{"compound": "Pd12Pt3Zn", "space_group": "P4/mmm", "method": "DFT (r2SCAN)", "average Bader volume of Pd [Å3]": 14.7, "average Bader volume of Pt [Å3]": 16.9, "average Bader volume of Zn [Å3]": 11.1}
{"compound": "Tl3Sr2PaTe6", "space_group": "C2/m", "method": "r²SCAN+rVV10", "electric field gradient V_zz at Sr [×10²¹ V/m²]": 1.00, "(V_xx − V_yy)/V_zz at the Sr site": 0.69, "Sr quadrupolar coupling constant C_Q (absolute value) [MHz]": 7.40, "highest NQR transition frequency for Sr [MHz]": 1.18, "electric field gradient V_zz at Pa [×10²¹ V/m²]": -5.56, "(V_xx − V_yy)/V_zz at the Pa site": 0.85}
{"compound": "monolayer PtTe2 on Ag(100)", "method": "r²SCAN+rVV10", "ideal work of separation (unrelaxed) [J m-2]": 0.953, "interfacial separation d_int [Å]": 2.622, "contact work function [eV]": 4.360}
{"compound": "strontium dialuminate", "space_group": "C2/c", "system": "[010] axis strained uniaxially by -2%", "method": "DFT (r2SCAN)", "lowest optical-branch frequency at the BZ center (negative for an imaginary mode) [cm-1]": 98.90, "average high-frequency dielectric constant": 2.664, "long-wavelength refractive index n_∞ averaged over polarisation directions": 1.632, "lab value": "unstrained SrAl4O7 (C2/c): refractive index = 1.614 (at 589 nm, least principal value)"}
{"compound": "Ta2VB4", "space_group": "Immm", "method": "DFT (r2SCAN)", "ω_p [eV]": 5.17, "r.m.s. Fermi speed [×10⁵ m/s]": 5.38, "ρλ [×10⁻¹⁶ Ω m²]": 10.7, "lowest plasma frequency ω_p [eV]": 4.83, "maximum plasma frequency [eV]": 5.54, "ρ × λ (best axis) [×10⁻¹⁶ Ω m²]": 8.91}
{"compound": "Nb2Au", "space_group": "C2/m", "method": "WC", "density of states N(E) averaged over approximately E_F ± 0.2 eV [states/eV per atom]": 0.908}
{"compound": "niobium monoarsenide", "space_group": "I41md", "system": "(100) plane strained biaxially by -1.2%", "method": "SOGGA11", "remark": "without LO-TO splitting", "highest Γ-point phonon frequency [cm-1]": 260, "lab value": "unstrained NbAs (non-centrosymmetric body-centred tetragonal (NbAs type), I41md): highest zone-centre phonon = 268.2 cm⁻¹ (single crystal, 300 K, polarized micro-Raman)"}
{"compound": "SrPt2In2", "space_group": "I4/mmm", "method": "DFT (r2SCAN)", "R(450 nm) [%]": 49, "R(550 nm) [%]": 49, "R(633 nm) [%]": 60, "R(650 nm) [%]": 61}
{"compound": "B20Co20Fe55Ta5 glass", "method": "DFT (r2SCAN)", "remark": "a learned potential made the glass; this method failed its lab check", "lattice thermal conductivity at room temperature [W m⁻¹ K⁻¹]": 0.82}
{"compound": "In4AlN2As3", "space_group": "R3m", "system": "cell parameters taken from Ga4AlN2As3", "method": "DFT (r2SCAN)", "lowest optical-branch frequency at the BZ center (negative for an imaginary mode) [cm-1]": -45.77}
{"compound": "monazite NdPO4(010) deposited on fluorite CaF2(111)", "method": "r²SCAN+rVV10", "work of separation [J m-2]": 0.668, "minimum distance across the interface d_min [Å]": 2.28, "interfacial dipole [eV]": 0.661}
{"compound": "Rb2ThIrO6", "space_group": "R3", "method": "DFT (r2SCAN)", "compression modulus [GPa]": 53}
{"compound": "SnCdSe2", "space_group": "P4/mmm", "system": "cell parameters taken from SnGeSe2", "method": "DFT (r2SCAN)", "mean nearest-neighbour (NN) spacing [Å]": 2.915, "mean distance d_avg of the 6 nearest atoms from the Cd site [Å]": 2.916}
{"compound": "double perovskite Ca2CrReO6", "method": "r²SCAN+U", "modulus of elasticity in shear [GPa]": 92.0, "elastic modulus [GPa]": 237, "lateral contraction ratio ν": 0.29, "mass density [g/cm³]": 6.13, "bulk modulus of elasticity [GPa]": 188, "elastic anisotropy (universal index)": 0.31}
{"compound": "SrBiO3", "space_group": "C2/m", "system": "holes", "method": "r²SCAN + SOC", "remark": "The undoped crystal's own electrons and holes change the coefficient by 10 μV/K or more up to 10¹⁸ per cm³ at 600 K and up to 10¹⁹ at 900 K, and the second set's often at heavier doping and lower temperature too. Those values, of which some even have their sign reversed, hang on the gap, and on giving electrons and holes the same relaxation time. r2SCAN usually makes a gap too narrow. HSE06 gives these bands a gap of 0.97 eV", "Seebeck coefficient at room temperature and a carrier concentration of 1e+18 cm⁻³ [uV/K]": 630, "Seebeck coefficient at room temperature and a carrier concentration of 1e+19 cm⁻³ [uV/K]": 433, "Seebeck coefficient at room temperature and a carrier concentration of 1e+20 cm⁻³ [uV/K]": 240, "Seebeck coefficient at room temperature and a carrier concentration of 1e+21 cm⁻³ [uV/K]": 67}
{"compound": "FePt6Cu", "space_group": "P4/mmm", "method": "DFT (r2SCAN)", "unsigned on-site spin magnetic moment (Fe, w/ SOC) [μB]": 3.53, "net spin magnetic moment including spin–orbit interaction [μB per formula unit]": 4.44}
{"compound": "NpOs2", "space_group": "Fd-3m", "method": "hybrid DFT (HSE06)", "average volume per atom [Å³ per atom]": 17.9, "lab value": "volume = 17.78 Å³/atom (diffraction)"}
{"compound": "RbYNb6Cl18", "space_group": "R3", "method": "r²SCAN+rVV10", "per-atom electron population of the occupied Rb(4p) states": 6.0, "centre of gravity of the occupied Rb 4p states with respect to the top of the valence band [eV]": -11.21, "per-atom electron population of the occupied Y(4d) states": 1.6, "per-atom electron population of the occupied Nb(4d) states": 3.8, "centre of gravity of the occupied Nb 4d states with respect to the top of the valence band [eV]": -3.21, "per-atom electron population of the occupied Cl(3p) states": 5.4}
{"compound": "SrSc2F8", "space_group": "C2/m", "method": "DFT (r2SCAN)", "heat of formation [eV atom⁻¹]": -4.25}
{"compound": "K4U3NbO12", "space_group": "Im-3m", "method": "r²SCAN+U", "electric field gradient V_zz at K [×10²¹ V/m²]": -0.96, "(V_xx − V_yy)/V_zz at the K site": 0.00, "K quadrupolar coupling constant C_Q (absolute value) [MHz]": 1.40, "highest NQR transition frequency for K [MHz]": 0.699, "electric field gradient V_zz at Nb [×10²¹ V/m²]": 0.00}
{"compound": "La3AgSiS7", "space_group": "P63", "system": "mobile electrons", "method": "r²SCAN + SOC", "Seebeck coefficient at room temperature and a carrier concentration of 1e+18 cm⁻³ [uV/K]": -570, "Seebeck coefficient at room temperature and a carrier concentration of 1e+19 cm⁻³ [uV/K]": -372, "Seebeck coefficient at room temperature and a carrier concentration of 1e+20 cm⁻³ [uV/K]": -178}
{"compound": "film of cubic Si(100) on cubic GaSb(100)", "method": "r²SCAN+rVV10 with HSE06 band edges", "barrier height for holes going from the film to the substrate [eV]": -0.392, "barrier height for electrons going from the substrate to the film [eV]": 0.110, "lab value": "the interface of Si with GaSb: valence band offset = 0.05 eV (Si's edge is the higher, photoemission), conduction band offset = 0.49 eV (in size, (110) face, amorphous Si on GaSb(110), staggered gaps, photoemission)"}
{"compound": "diamond cubic Si", "space_group": "Fd-3m", "system": "N on Si's site next to interstitial O", "method": "DFT (r2SCAN)", "complex binding energy ((N_Si–O_i)^1+ from N_Si^1+ + O_i^0, > 0 is attractive) [eV]": 0.80, "complex binding energy ((N_Si–O_i)^0 from N_Si^0 + O_i^0, > 0 is attractive) [eV]": 0.96, "complex binding energy ((N_Si–O_i)^1- from N_Si^1- + O_i^0, > 0 is attractive) [eV]": 0.92}
{"compound": "AgAu2Cu9", "space_group": "P-3m1", "method": "optPBE-vdW", "average volume per atom [Å³ per atom]": 13.7}